DFT results

Boltzmann equation in r2SCAN predicts that tetragonal BLiO₂ (temperature: 300, grain: 20) has a κ_l,avg (300 K, phonon BTE, r2SCAN) of 35.30 W m-1 K-1, a lattice contribution to the thermal conductivity along the least conducting axis at 300 K, calculated by solving the BTE with the r²SCAN functional of 34.00 W m-1 K-1, a mean ratio of phonon line width to phonon frequency at 300 K (DFT-BTE, r2SCAN) of 0.79 %, a fractional contribution of intermode tunnelling to κ_ph at T = 300 K from the phonon Boltzmann equation in r2SCAN of 1.34 % and an average lattice thermal conductivity at 300 K for a grain size of 20 nm (r2SCAN) of 11.1 W m-1 K-1.

HSE06, as a correction to r2SCAN+rVV10 gives a (100)-oriented F₅Mo₂NaO₄ surface (Ama2) a surface ionisation potential at the HSE06 level of 10.06 eV and a depth of the HSE06 conduction band edge below the vacuum level at the most stable surface of 5.57 eV.

PBEsol predicts that Ag₄GaInZn₂ (Cmmm) (+1.5% uniaxial strain along [001], other dimensions held) (remark: without LO-TO splitting) has a highest optical phonon frequency at Γ of 172 cm⁻¹.

In experiments on CSi (15-layer polytype, R3m), the size of the birefringence is 0.0474 (doped, at 584 nm, interference fringes in a prism). In experiments on CSi (15R, R3m) at ambient pressure, the electronic permittivity is 6.52 (in the basal plane, 300 K) and the refractive index is 2.69 (at 589.5 nm, along c, 300 K). r²SCAN predicts that 15R-CSi (R3m) (at 15 GPa) has a lowest zone-centre optic mode frequency (negative when imaginary) of 171.2 cm⁻¹, a mean electronic dielectric constant ε_∞ of 6.479, an orientationally averaged refractive index in the long-wavelength limit of 2.545 and a birefringence n_∥ − n_⊥ relative to the optic axis of 0.045.

r²SCAN gives NbPt12Al3 (P4/mmm) a stiffness coefficient c11 of 354 GPa, a stiffness coefficient c12 of 199 GPa, a stiffness coefficient c13 of 198 GPa, a stiffness coefficient c33 of 350 GPa, a stiffness coefficient c44 of 116 GPa and a stiffness coefficient c66 of 117 GPa.

r2SCAN+U ΔSCF, scaled to measurement predicts that Gd2Si2O7 (Pnma) has an estimated E_abs (Ce³⁺, lowest 4f→5d) of 3.78 eV.

r2SCAN+SOC gives CB electrons in As₂LaO₂YZn₂ (P4mm) a S (900 K, doping 1e+18 cm⁻³) of -532 uV/K, a S (900 K, doping 1e+19 cm⁻³) of -344 uV/K, a S (900 K, doping 1e+20 cm⁻³) of -181 uV/K and a S (900 K, doping 1e+21 cm⁻³) of -97 uV/K.

HSE06 predicts that ThTaN3 (Pnma) has a HSE06 bulk modulus of 265 GPa, an elastic shear modulus μ at the HSE06 level of 146 GPa and a Young's modulus E from the HSE06 hybrid functional of 370 GPa.

r2SCAN+rVV10 predicts that a random solid solution of GeSnSe (37.5% Ge) (Pnma) has a cell volume per atom of 26 Å3/atom.

PBEsol predicts that CSZr₂ MAX phase has a formation energy from the elements of -1.5 eV/atom.

r2SCAN+U gives FeO₄P (C222₁) a magnetic moment of 0.0 μB/atom.

r2SCAN+rVV10 predicts that a (101)-oriented La₃OZn surface (Imma) (La-terminated, with La₂O₂ beneath and, on the other side, La₂Zn₂-terminated, with La beneath) has a γ_avg of 1.04 J/m² and a tensile surface stress averaged over both faces and all in-plane directions of 1.1 N/m.

r2SCAN with HSE06 band edges gives a N_S center in BeCdS₂ (Pna2₁) (site 4a at 0.05 0.6 0.66, in the growth that favours it most) a formation energy (charge +1, Fermi level at VBM) of 2.46 eV, a formation energy (charge 0, Fermi level at VBM) of 3.01 eV and a formation energy (charge -1, Fermi level at VBM) of 3.71 eV.

r²SCAN gives AuGaGeO₅ (Pmma) a calculated smallest direct gap of 2.20 eV.

r2SCAN+SOC gives RhPt5 (C2/m) an anisotropy constant K of 2.86 MJ/m³, a magneto-crystalline anisotropy energy E_MCA of 1.6 meV per magnetic atom, a μ₀H_a of 19 T, a magnetic hardness parameter of 4.89, a theoretical maximum energy product of 30 kJ/m³ and a spin part of the magnetisation of 0.39 T.

SevenNet-l3i5+D3(BJ) (machine-learned potential) gives K₃O₄Sb (Imm2) a lowest zone-centre optic mode frequency (negative when imaginary) of -111.4 cm⁻¹.